Within PBEsol, at 300 K with vibrations, SrCaTl14 (P-6m2) is found to have a volume at 300 K with vibrations by PBEsol of 29.31 Å³ per atom.

Within r²SCAN+rVV10, Pb2RuC6N6 (P-3) is found to have a density of 4.51 g/cm³, an energy above competing phases of 162 meV/atom and a cohesive energy of 5.72 eV/atom.

Within PBE, AgRhCsAs (P4/nmm) is found to have a magnetic moment of 0.00 μB per atom.

Os3AuO9 (P6/mmm) was studied in r2SCAN, where its density equals 8.92 g/cm³, its energy above competing phases equals 126 meV/atom, its cohesive energy equals 4.96 eV/atom and its states at Fermi level equals 0.53 per eV per atom.

When ZnO (P63mc) is measured, the density is 5.606 g/cm³ (bulk) and the cohesive energy is 3.78 eV per atom (heats of formation). ZnO (F-43m) was studied in r2SCAN, where its density equals 5.73 g/cm³, its energy above competing phases equals 9 meV/atom and its cohesive energy equals 3.78 eV/atom.

PbPt4As4P2 (Cc) was studied in r2SCAN, where its magnetic moment equals 0.00 μB per atom.

In experiments on Si (Fd-3m) at ambient pressure, the linear thermal expansion coefficient is 2.6 10⁻⁶/K (substrate). Within PBEsol, silicon (at 6 GPa) (remark: doubtful) is found to have a mean linear thermal expansion coefficient at 300 K of 0.411 10⁻⁶/K.

GaInN2 (R3m) was studied in PBEsol, where its elastic Debye temperature equals 456.6 K.

Within r2SCAN, Be4ZnO5 (Cmc21) is found to have a volume of 7.7 Å³ per atom.

Within PBEsol, Ca4TeS3 (Pm-3m) is found to have an electron effective mass of 0.37 electron masses.

In experiments on SrTeO3 (phase not stated), the density is 4.82 g/cm³. Within r2SCAN, strontium tellurite (R3c) is found to have a density of 4.94 g/cm³, an energy above competing phases of 85 meV/atom and a cohesive energy of 4.54 eV/atom.

Within r2SCAN, neutral antisite Sb on the Cr sublattice (Sb_Cr) in CuAl2-type chromium diantimonide (24-atom cell) is found to have a density of states within about 0.4 eV of the Fermi level of 0.536 states/eV per atom, a spin polarisation near the Fermi level of 20.23 %, a net spin moment of the cell of 16.35 μB and a largest spin moment on one atom of 3.119 μB.

Within HSE06, ramsdellite-type titanium dioxide is found to have a magnetic moment of 0.00 μB per atom.

Within Boltzmann equation in PET-MAD (on a structure that the potential relaxed and DFT didn't), YTlB2O6 (R-3) (temperature: 300) is found to have a mean lattice thermal conductivity at 300 K by the Boltzmann equation in a learned potential of 6.00 W/(m K), a lattice thermal conductivity in its best direction at 300 K by the Boltzmann equation in a learned potential of 6.00 W/(m K), a lattice thermal conductivity in its worst direction at 300 K by the Boltzmann equation in a learned potential of 5.90 W/(m K), a ratio of the best direction's lattice thermal conductivity to the worst's at 300 K by the Boltzmann equation in a learned potential of 1.01, a mean lattice thermal conductivity with one isotope of each element at 300 K by the Boltzmann equation in a learned potential of 6.00 W/(m K) and a mean width of the phonons, as a share of their frequency, at 300 K by the Boltzmann equation in a learned potential of 1.7 %.

Experimentally, La2O3 (Ia-3) at ambient pressure has a volume of 18.62 Å³/atom (diffraction). hexagonal La2O3 (P-3m1) (at 4 GPa) was studied in LDA, where its volume equals 15.1 Å³ per atom.

Within r²SCAN+rVV10, Li6Co3I14 (P-1) is found to have a density of 4.90 g/cm³ and a cohesive energy of 2.72 eV/atom.

In the lab, NiSi2 (Fm-3m) shows a volume of 13.17 Å³/atom (diffraction). nickel disilicide (I4/mmm) was studied in MACE-MPA-0 (machine-learned potential), where its volume equals 12.2 Å³ per atom.

Within r2SCAN, MoKF3 (I4/mcm) is found to have a largest atomic moment of 2.11 μB, a magnetisation of 0.00 T and a lead of parallel spins over the best other order of -46 meV per magnetic atom.

SrNaSb (P-62m) was studied in PBEsol (remark: doubtful), where its mean electronic relative permittivity equals 9.776, its mean lattice thermal conductivity at 300 K equals 2.314 W/(m K), its lattice thermal conductivity across the c axis at 300 K equals 2.091 W/(m K), its lattice thermal conductivity along the c axis at 300 K equals 2.760 W/(m K), its mean lattice thermal conductivity at 300 K with a single isotope of each element equals 2.323 W/(m K) and its long-wavelength refractive index (mean over directions) equals 3.127.

InSc3N4 (R-3m) was studied in PBEsol, where its lattice constant a equals 3.207 Å, its lattice constant c equals 31.10 Å, its density equals 5.499 g/cm³ and its mean distance to the nearest neighbour equals 2.246 Å.

Fe2CuNaS4 (Pc) was studied in r2SCAN, where its energy above competing phases equals 21 meV/atom.

AlWTiC (P63mc) was studied in PBEsol, where its volume equals 13.1 Å³ per atom.

When unstrained MgB2 (P6/mmm) is measured, the volume is 9.68 Å³/atom (diffraction). Within r2SCAN, hexagonal magnesium diboride (-0.8% biaxial strain in the (11-20) plane) is found to have a volume of 9.4 Å³ per atom.

Within r²SCAN+rVV10, Nb2InS4 (R-3m) is found to have a density of 5.11 g/cm³, a cohesive energy of 5.20 eV/atom and a states at Fermi level of 0.481 per eV per atom.

B1 zirconium nitride was studied in PBE, where its density of states within about 0.4 eV of the Fermi level equals 0.337 states/eV per atom.

Within r2SCAN, Au3SrGe (P4mm) is found to have a density of 11.26 g/cm³, an energy above competing phases of 23 meV/atom, a cohesive energy of 3.72 eV/atom and a states at Fermi level of 0.39 per eV per atom.

Cu2NiCa3 (C2/c) was studied in r2SCAN, where its formation energy equals -0.10 eV per atom.

B2 GaNi (Pm-3m) was studied in r2SCAN, where its computed band gap equals 0.00 eV.

FeLa2ScO6 (R-3) was studied in LDA (remark: not the ground state), where its computed band gap equals 0.45 eV.

Experimentally, ZnLa (Pm-3m) has a volume of 26.37 Å³/atom (diffraction). Within LDA, ZnLa (Pm-3m) is found to have a volume of 24.3 Å³ per atom.

Within PBE+D3(BJ), a 2D slab of molybdenum disulfide (two layers, parallel, S over S) is found to have an ionization energy of 5.70 eV.

Within r2SCAN, Sb2O2BrCl (Pm) is found to have a volume of 25.2 Å³ per atom.